First-principles data

Crystal & Space group & Case & experiment & Functional & Remark & Result \\
\hline
tetragonal AlB$_{2}$N$_{2}$P & I-4m2 & -2.4% uniaxial strain along [100] & - & DFT (PBEsol) & - & cell length c 12.77 Å; crystallographic density D$_{x}$ 3.253 g/cm3; average distance from each atom to its closest neighbor 1.751 Å; shortest B–neighbor distance in the first coordination shell 1.678 Å; maximum distance from B to its first-shell neighbors 1.909 Å; avg. transverse strain ε$_{T}$ 0.387 % \\
Nb$_{2}$AlC MAX phase & - & -3% biaxial strain in the (10-10) plane & unstrained Nb2AlC (P63/mmc): a = 3.107, c = 13.888 Å (X-ray diffraction), density = 6.5 g/cm³ & DFT (PBEsol) & - & cell length c 13.43 Å; crystallographic density D$_{x}$ 6.776 g/cm3; average distance from each atom to its closest neighbor 2.301 Å; shortest Nb–neighbor distance in the first coordination shell 2.142 Å; maximum distance from Nb to its first-shell neighbors 2.181 Å; lattice strain perpendicular to the (10-10) planes 2.263 % \\
trigonal GeSc$_{4}$Te$_{7}$ & P-3m1 & - & - & rev-vdW-DF2 & doubtful & cell length c 23.77 Å \\
trigonal PbGaGeH & P3m1 & - & - & DFT (r2SCAN) & doubtful & cell length c 5.083 Å \\
NaHF2 & R-3m & - & a = 3.468, c = 13.76 Å (298 K, X-ray powder diffraction with a tungsten internal standard), density = 2.14 g/cm³ & DFT (PBEsol) & - & cell length c 13.77 Å; crystallographic density D$_{x}$ 2.160 g/cm3; average distance from each atom to its closest neighbor 1.435 Å \\
tetragonal strontium tin oxide & I4/mcm & - & - & DFT (PBE) & doubtful & cell length c 8.340 Å \\
WC-type NbN & P-6m2 & -1% uniaxial strain along [11-20] & unstrained NbN (WC type, P-6m2): a = 2.95, c = 2.772 Å (N-deficient, NbN0.80-NbN0.90); unstrained NbN (fcc, Fm-3m): density = 8.47 g/cm³ & DFT (PBEsol) & - & cell length c 2.860 Å; crystallographic density D$_{x}$ 8.377 g/cm3; average distance from each atom to its closest neighbor 2.210 Å; shortest Nb–neighbor distance in the first coordination shell 2.210 Å; maximum distance from Nb to its first-shell neighbors 2.219 Å; avg. transverse strain ε$_{T}$ 0.227 % \\
magnesite (MgCO3) & R-3c & +1.6% biaxial strain in the (10-10) plane & unstrained MgCO3 (magnesite, R-3c): a = 4.633, c = 15.016 Å (synthetic), density = 3.01 g/cm³ (from X-ray cell) & DFT (PBEsol) & - & cell length c 15.12 Å; crystallographic density D$_{x}$ 2.948 g/cm3; average distance from each atom to its closest neighbor 1.456 Å; shortest C–neighbor distance in the first coordination shell 1.294 Å; maximum distance from C to its first-shell neighbors 1.295 Å; lattice strain perpendicular to the (10-10) planes -0.894 % \\
rutile-type silicon(IV) oxide & - & +2% uniaxial strain along [100] & unstrained SiO2 (stishovite, P42/mnm): a = 4.18, c = 2.667 Å, density = 4.28 g/cm³ (calculated from X-ray cell) & DFT (PBEsol) & - & cell length c 2.667 Å; crystallographic density D$_{x}$ 4.220 g/cm3; average distance from each atom to its closest neighbor 1.762 Å; shortest Si–neighbor distance in the first coordination shell 1.762 Å; maximum distance from Si to its first-shell neighbors 1.827 Å; avg. transverse strain ε$_{T}$ -0.544 % \\
tetragonal anhydrous cadmium sulfate & I-4 & - & - & DFT (PBEsol) & doubtful & cell length c 7.618 Å \\
trigonal Pt$_{3}$Ni$_{4}$Ge$_{3}$Si & P3m1 & - & - & DFT (r2SCAN) & doubtful & cell length c 11.88 Å \\
graphite (carbon) & P6$_{3}$/mmc & -3% uniaxial strain along [11-20] & unstrained C (graphite, P63/mmc): a = 2.46, c = 6.74 Å; unstrained C (lonsdaleite (hexagonal diamond), P63/mmc): density = 3.51 g/cm³ (calculated density) & rev-vdW-DF2 & - & cell length c 6.585 Å; crystallographic density D$_{x}$ 2.353 g/cm3; average distance from each atom to its closest neighbor 1.399 Å; shortest C–neighbor distance in the first coordination shell 1.399 Å; maximum distance from C to its first-shell neighbors 1.425 Å; avg. transverse strain ε$_{T}$ 0.188 % \\
tetragonal Zn$_{2}$SSe & P-4m2 & +3% biaxial strain in the (100) plane & - & DFT (PBEsol) & - & cell length c 5.663 Å; crystallographic density D$_{x}$ 4.650 g/cm3; average distance from each atom to its closest neighbor 2.386 Å; shortest Zn–neighbor distance in the first coordination shell 2.355 Å; maximum distance from Zn to its first-shell neighbors 2.468 Å; lattice strain perpendicular to the (100) planes -2.071 % \\
GeSiC2 & P-6m2 & -3% uniaxial strain along [1-100] & - & PBE+D3(BJ) & doubtful & cell length c 6.660 Å \\
ε-zirconium(II) hydride & I4/mmm & -2.4% uniaxial strain along [100] & unstrained ZrH2 (I4/mmm): a = 3.506, c = 4.455 Å (diffraction); unstrained ZrH2 (tetragonal, I4/mmm): density = 5.616 g/cm³ & DFT (PBEsol) & - & cell length c 4.417 Å; crystallographic density D$_{x}$ 5.806 g/cm3; average distance from each atom to its closest neighbor 2.050 Å; shortest H–neighbor distance in the first coordination shell 2.050 Å; maximum distance from H to its first-shell neighbors 2.244 Å; avg. transverse strain ε$_{T}$ 1.011 % \\